[DD-RSH-CAM] ordered ZnS₀.₅Se₀.₅ [P4̄m2], under biaxial strain of +1.6% in the (001) plane: calculated band-gap energy = 3.39 eV
[r2SCAN] Ti2O(PO4)2 [C2/m]: volume per atom = 11.5 Å^3/atom; vs expt.: Ti2O(PO4)2 (P-1): volume 14.88 Å³/atom (diffraction)
[r²SCAN with HSE06 band edges] CuScS2 [P3m1], N on S's site, site 1a at 0 0 0.62, in the growth that favours it most: formation energy E_f of the defect with charge 0 for a Fermi level at the top of the valence band = 2.26 eV, formation energy E_f of the defect with charge -1 for a Fermi level at the top of the valence band = 2.29 eV
[r2SCAN] HfCu₂Au₂ [R3̄m]: E_form = -0.29 eV per atom
[r2SCAN] SmAlGe [I4₁md] (remark: 4f moments left out): magnetization M = 0.00 μ_B/atom
[r2SCAN] interface between Hf₀.₈Ti₀.₂O₁.₇₁N₀.₁₉ and GaN (remark: a learned potential made the glass): mass density of the insulator = 8.033 g/cm^3, ε_inf (insulator) = 4.603
[r2SCAN] Sr₃Pd₄In₇ [C2/m]: nearest-neighbour bond length d(Pd–In) = 2.73 Å, nearest-neighbour bond length d(Sr–Pd) = 3.22 Å
[r²SCAN+rVV10] Tl₃Ho₃US₈ [R3̄m]: electron density-of-states effective mass = 8.7 m0, N_c at 300 K = 6.4e+20 per cm³, gap to the next-higher conduction band in the same spin channel = 0.19 eV, effective mass (holes) = 9.8 m0, m_dh* = 5.2 m0, effective density of states in the valence band at 300 K = 3e+20 per cm³
[r²SCAN+U] MgMn₄O₈ [Pc]: hole effective mass m_h* at 18° from the (100) normal = 1.3 m0, m_h* (18° from c) = 3.1 m0, m*_h,b = 3.3 m0
[a learned potential, on slabs that it relaxed and DFT didn't] ZnNi₁₂O₆(OH)₈F₆ [C2/m], face: (2 0 1): Wulff-averaged surface energy from slabs optimized by a machine learning interatomic potential without DFT relaxation = 0.59 J/m^2, relative area of the predominant {hkl} family on the equilibrium crystal shape (ECS), from MLIP-optimized slabs without DFT reoptimization = 30 %, Wulff shape flatness (MLIP-relaxed slabs, no DFT relaxation) = 1.14, elongation of the Wulff polyhedron based on surface slabs relaxed by a machine-learned force field instead of DFT = 2.05, Wulff shape sphericity (MLIP-relaxed slabs, no DFT relaxation) = 0.84, Wulff area fraction of {201} from slabs relaxed with a machine-learned potential and not with DFT = 15 %
[r2SCAN] NaTlP₂O₇ [P1̄]: hole effective mass at 11° from the b axis = 4.1 m0, hole mass m_h at 9 degrees from [11̄1] = 7.2 m0, hole mass m_h at 13 degrees from [101̄] = 17 m0
[r2SCAN] Ni₅SbAs [P4/mmm], Mössbauer hyperfine parameters of 121Sb: Sb isomer shift δ (vs. InSb) = 3.57 mm/s, e²qQ for Sb = 0.99 mm/s, V_zz at the Sb nucleus = -2.27 ×10²¹ V/m², η_Q(Sb) = 0.00
[MACE-MPA-0 (machine-learned potential)] ZnCd₂S₂Te [Cm]: energy relative to the composition-weighted average of Zn₃S₂Te and Cd₃S₂Te in their Imm2 forms = 10.84 meV per atom
[PBEsol] A15 tungsten, uniaxial ε_[110] = +1%, ε_⊥ = 0: lowest zone-centre optic mode frequency (negative when imaginary) = 97.30 1/cm
[r²SCAN with HSE06 band edges] RbGaCr₂O₈ [C2/m], Ga-site Ni (Ni_Ga), at the chemical potentials of the host's decomposition phases: midgap formation energy = 0.68 eV
[r²SCAN+rVV10] FeGeTe₃ [Pm]: crystallographic density D_x = 6.25 g/cm^3, formation energy with respect to competing phases = 65 meV per atom, cohesive energy = 3.32 eV per atom, Fermi-level density of states = 0.33 per eV per atom